Simulation summary

LaY2O4 (space group Cmcm), -0.75% biaxial strain in the (001) plane
functional: DFT (r2SCAN)
remark: doubtful: the average over energy may be far from the value at the Fermi level itself, and can even change the other way
D(E) averaged from about 0.4 eV below to about 0.4 eV above EF: 0.206 states/eV per atom

Na₂PdBr₅ (space group No. 63)
functional: r2SCAN+rVV10
Fermi-level DOS projected onto Pd 4d orbitals (per eV per Pd atom): 0.25
Fermi-level DOS projected onto Br 4p orbitals (per eV per Br atom): 0.080

FeS6F2 (space group P-1), spins alternating (001) planes
functional: DFT-LDA
net magnetic moment μ: 0.00 μB/atom

MnNi₁₅Ge₄ (space group No. 123)
functional: DFT (r2SCAN)
principal component of the electric field gradient at the manganese site: 0.41 ×10²¹ V/m²
manganese electric field gradient (EFG) asymmetry parameter: 0.00
abs(CQ) for Mn: 3.26 MHz
frequency of the uppermost Mn NQR line: 0.979 MHz

amorphous Nb2O5, Si on Nb's site
functional: hybrid DFT (HSE06)
remark: this method failed its lab check; a learned potential made the glass; the carrier often lies away from the defect
standard deviation over sites of the -1/-2 transition level above the valence band edge: 0.09 eV
standard deviation over sites of the -2/-3 transition level above the valence band edge: 0.06 eV
standard deviation over sites of the -1/-3 transition level above the valence band edge: 0.06 eV

ordered ZnSnAs₁.₅P₀.₅ (space group No. 5), Zn vacancy
functional: DD-RSH-CAM
remark: further charges may be stable
transition level (2+/2-) above Ev: 0.37 eV
transition level (2+/2-) below Ec: 0.69 eV

Ba₄PbSeI₂ (space group No. 10)
functional: TASK
absorption edge at α = 10 μm⁻¹: 1.804 eV
optical reflectivity at a wavelength of 589 nm: 20.00 %
refractive index at a wavelength of 589 nm: 2.410
extinction coefficient κ (λ = 589 nm): 0.649
refractive index at a wavelength of 193 nm: 1.829
extinction coefficient κ (λ = 193 nm): 0.718

ordered In₀.₇₅Ga₀.₂₅Te (space group No. 65)
functional: DFT (r2SCAN)
lattice constant a: 8.666 Å
cell parameter along the b axis: 12.36 Å
cell parameter along the c axis: 4.354 Å

CsCl-type YbIn
functional: DFT (PBEsol)
lattice constant a: 3.728 Å
volumetric mass density: 9.227 g/cm3
mean distance to the closest neighbouring atom: 3.228 Å
average nearest-neighbor distance around Yb (CN = 8): 3.228 Å
measured: a = 3.828 Å (diffraction)

YZrSe₃ (space group No. 5)
functional: r2SCAN+rVV10
stiffness coefficient c46: 11.5 GPa

Sc₆SbP₂Se₃ (space group No. 12)
functional: DFT (r2SCAN)
stiffness coefficient c44: 79.0 GPa
stiffness coefficient c55: 50.3 GPa
stiffness coefficient c66: 47.4 GPa
stiffness coefficient c15: 10.9 GPa
stiffness coefficient c25: -5.7 GPa
stiffness coefficient c35: -4.5 GPa

Ac₂Mo₂O₇ (space group No. 88)
functional: r2SCAN+U
ΔEf: -2.86 eV/atom